Computed values

NaNH2 [C2/c] by r²SCAN+D3 -> V/N 8.8 A^3/atom [measured: NaNH2 (Fddd): volume 11.79 Å³/atom (diffraction)]
AgV$_2$O$_{10}$P$_2$ [P2$_1$/c] by r²SCAN+U -> V/N 12.0 A^3/atom [measured: volume 12.06 Å³/atom (diffraction)]
AlFeO$_2$Cl$_2$ [Pmm2], 2D form, 2-layer slab by rev-vdW-DF2 (remark: not the ground state; doubtful) -> cleavage energy 0.24 J/m2
L12 AlZr$_3$ by DFT-PBE -> magnetization M 0.00 μ_B/atom
zinc-blende AlP [F-43m], +2% uniaxial strain along [111] by GFN1-xTB (tight binding) -> strain energy 3.119 meV atom⁻¹, tension-positive uniaxial stress 2.311 GPa
Lu4Ta2O11 [Cm] by DFT (r2SCAN) -> magnetization M 0.00 μ_B/atom
delafossite CuScO2 [R-3m] by DFT (r2SCAN) -> calculated lowest direct band-gap energy E$_{dir}$ 2.514 eV [measured: optical gap 3.88 eV (3-layer polytype, powder, UV-vis absorption spectra)]
PtPd$_2$H$_2$ [Cmc2$_1$] by DFT (r2SCAN) -> theoretical density 12.90 g cm⁻³, cohesive energy E$_c$ 3.75 eV per atom, D(E$_F$) 0.256 per eV per atom
LiRhF6 [R-3] by DFT-PBE -> magnetization M 0.25 μ_B/atom
ZrHf$_2$S$_4$Se$_2$ [C2/m], 2D form, 2-layer slab by PBE+D3(BJ) -> surface electron affinity 5.18 eV
PdFeLa$_2$O$_6$ [C2/m] by DFT (r2SCAN) -> CBM effective mass 0.77 m₀
AlPtTi$_2$ [P4/mmm] by DFT-PBEsol -> min. optical phonon freq. at Γ (imag. as negative) 129.6 cm⁻¹
LiH$_5$TeO$_6$ [P2$_1$] by r²SCAN+rVV10 -> theoretical density 3.65 g cm⁻³, ΔE vs. competing phases 14 meV atom⁻¹, cohesive energy E$_c$ 3.77 eV per atom
KC$_2$O$_3$F$_3$ [Cm], element: O by DFT (r2SCAN) -> average screening-induced shift of the oxygen 1s level 3.94 eV
RhU₂C₂ [I4/mmm] by the free ion's multiplets -> effective magnetic moment of the free f ion at room temperature 3.7 μ_B
Li3MnN2 [I-42d] by DFT (r2SCAN) -> calculated E$_g$^dir 0.30 eV
TaMo2CN2 [P-6m2] by DFT (r2SCAN) -> ρ$_{ab}$ (phonon-limited, 300 K) 17.10 μΩ·cm, c-axis resistivity due to electron-phonon scattering at room temperature 15.14 μΩ·cm, electron-phonon coupling strength λ 0.308, mean free path of electrons at room temperature 9.444 nm
PdSbTe [P213], (001) surface, 13.3 Å film by DFT (r2SCAN) (remark: doubtful: it includes the strain energy of another functional's geometry) -> γ$_{surf}$ 0.45 J/m2
In2BP2As [I-4m2] by vdW-DF-C09 -> V/N 21.3 A^3/atom
Ni$_2$YGe [P6$_3$/mmc] by DFT (r2SCAN) -> B$_0$ 108 GPa
ScInN2 [P3m1] by DFT-PBEsol -> E$_{form}$ -0.91 eV per atom
Cr$_2$NaO$_4$ [C2/m] by DFT-PBE -> E$_{form}$ -1.92 eV per atom
Cu$_3$Re on Os(0001) at a strain of −1.5%, a temperature of 25 °C and a pressure of 10000 Pa by VASP (RPBE) (remark: counted from water less hydrogen) -> energy of O(ads) -0.43 eV
Na2HfF6 [P21/c] by hybrid DFT (HSE06) -> calculated bandgap energy 9.48 eV
CdB21N21 [P3] by the Bethe-Salpeter equation (on r²SCAN's bands, from G0W0's gap) -> calculated optical gap (first bright exciton, based on the G₀W₀ band gap) 4.78 eV
SrGe2 [P-3m1] by DFT-PBE -> theoretical density 4.96 g cm⁻³, ΔE vs. competing phases -37 meV atom⁻¹, cohesive energy E$_c$ 3.52 eV per atom, D(E$_F$) 0.14 per eV per atom
barium digermanide (BaGe$_2$) [P6/mmm] by DFT (r2SCAN) -> magnetization M 0.00 μ_B/atom
B2 ZrRu [Pm-3m] by DFT-PBEsol -> resistivity ρ at 300 K 6.4 μΩ·cm
MoS$_2$ doped to 10^20.32 cm⁻³ with niobium and grown at 1100 °C with the anion chemical potential a fraction 0.85 of the way from the anion-poor to the anion-rich limit by VASP (PBEsol) (remark: in holes, at the solubility limit) -> log10 of the doping limit per cubic centimeter 20.98
Ni$_2$CaP$_2$ [I4/mmm] by AM05 -> calculated bandgap energy 0.00 eV
SnAu$_3$Li$_2$ [P$\bar{3}$m1] by PBEsol with the coupling to phonons -> γ 5.88 mJ/(mol K²)
MnOF$_2$ [Cc] by r²SCAN+U -> maximum on-site magnetic moment 2.31 μ_B, spontaneous magnetization 0.00 T, energy advantage of parallel spin alignment over the best alternative arrangement -3.6 meV per magnetic atom